Calculated properties

## NiSc2SbO6 (space group I212121)
r2SCAN+U+rVV10 results
atomic volume: 12.0 Å^3/atom

## Pu2CdCs3S6 (space group C2/m, monoclinic)
r2SCAN+rVV10 results
atomic volume: 28.9 Å^3/atom

## ZnMgGeSe4 (space group I-4, tetragonal)
PBEsol+D3(BJ) results
atomic volume: 23.2 Å^3/atom

## TaZr7Si8 (space group Cm, monoclinic)
PET-OMAD-S (machine-learned potential) results
atomic volume: 16.9 Å^3/atom

## Mn2NiLaN3 (space group Immm, orthorhombic)
DFT-r2SCAN results
atomic volume: 11.9 Å^3/atom

## CuPdSe4 (space group P2/m, monoclinic)
DFT-HSE06 results
atomic volume: 22.0 Å^3/atom

## Ir4RuCr3 (space group Pmma, orthorhombic)
DFT-r2SCAN results
atomic volume: 13.6 Å^3/atom

## SnSrS3 (space group R-3, rhombohedral)
r2SCAN+rVV10 results
atomic volume: 25.7 Å^3/atom

## InSb2O4Br (space group P4/mmm)
DFT-PBEsol results
atomic volume: 15.5 Å^3/atom

## Sn4AgPt2 (space group R-3m, rhombohedral)
DFT-r2SCAN results
atomic volume: 22.2 Å^3/atom

## CuW2Ta2 (space group I4/mmm, tetragonal)
r2SCAN+rVV10 results
atomic volume: 15.8 Å^3/atom

## Y8P3NSe4 (space group R-3m)
DFT-r2SCAN results
atomic volume: 22.4 Å^3/atom

## BSe (boron monoselenide) (space group R-3m, rhombohedral), at p = 1.5 GPa
PET-OMAD-S+D3(BJ) (machine-learned potential) results
atomic volume: 14.7 Å^3/atom

## IrNiSe6 (space group P-1, triclinic)
DFT-r2SCAN results
atomic volume: 23.0 Å^3/atom

## Ni4Si (space group I4/m, tetragonal)
DFT-r2SCAN results
atomic volume: 10.4 Å^3/atom

## CuNa4P2 (space group R-3m, rhombohedral)
DFT-PBEsol results
atomic volume: 23.6 Å^3/atom

## Hf3GeO (space group Cmcm, orthorhombic), uniaxially strained by -2.4% along [100]
PET-OMAD-S (machine-learned potential) results
atomic volume: 15.6 Å^3/atom

## YPSe3 (space group P2_1/c, monoclinic)
r2SCAN+rVV10 results
atomic volume: 24.6 Å^3/atom

## beta-plumbic oxide, uniaxially strained by -1.5% along [100]
DFT (LDA) results
remark: doubtful: the cells may differ in a second way, such as a distortion that only some of them made, so their differences needn't come from the stated change
atomic volume: 14.0 Å^3/atom
experiment: unstrained PbO2 (P42/mnm): volume 13.88 Å³/atom (diffraction)

## Ni7Fe (space group P-6m2, hexagonal)
EAM (force field) results
atomic volume: 11.1 Å^3/atom

## Au3TaSe4 (space group Ima2)
DFT-PBEsol results
atomic volume: 22.8 Å^3/atom

## HgAg2SiTe4 (space group I-4, tetragonal)
HSEsol results
atomic volume: 30.5 Å^3/atom

## Ti3Ir (space group Fm-3m)
r2SCAN-L results
remark: doubtful: the cells may be in different spin or electronic states, so their differences needn't come from the stated change
atomic volume: 15.5 Å^3/atom
experiment: Ti3Ir (Pm-3n): volume 15.71 Å³/atom (diffraction)

## NiPt2W (space group I4/mmm, tetragonal)
DFT-r2SCAN results
atomic volume: 14.1 Å^3/atom

## CaHf2Pt2 (space group I4/mmm)
PET-OMat-S (machine-learned potential) results
atomic volume: 23.0 Å^3/atom

## CdScNaH6 (space group P-6, hexagonal)
r2SCAN+SOC results
atomic volume: 9.9 Å^3/atom

## CBi2 (space group Pc, monoclinic)
r2SCAN+rVV10 results
atomic volume: 26.2 Å^3/atom

## SnHf3O8 (space group I-42m, tetragonal), under biaxial strain of +1.2% in the (001) plane
DFT-PBEsol results
atomic volume: 11.3 Å^3/atom

## Cu8U3ScSi8 (space group I4mm, tetragonal)
MACE-MPA-0 (machine-learned potential) results
atomic volume: 15.6 Å^3/atom

## Pt3Fr2S4 (space group Fmmm, orthorhombic)
r2SCAN+rVV10 results
atomic volume: 27.1 Å^3/atom

## AgCa (space group Pm-3m, cubic)
DFT-r2SCAN results
atomic volume: 25.0 Å^3/atom
experiment: AgCa (Cmcm): volume 27.22 Å³/atom (diffraction)

## VCeBa3S6 (space group R-3c, rhombohedral)
r2SCAN+rVV10 results
atomic volume: 25.8 Å^3/atom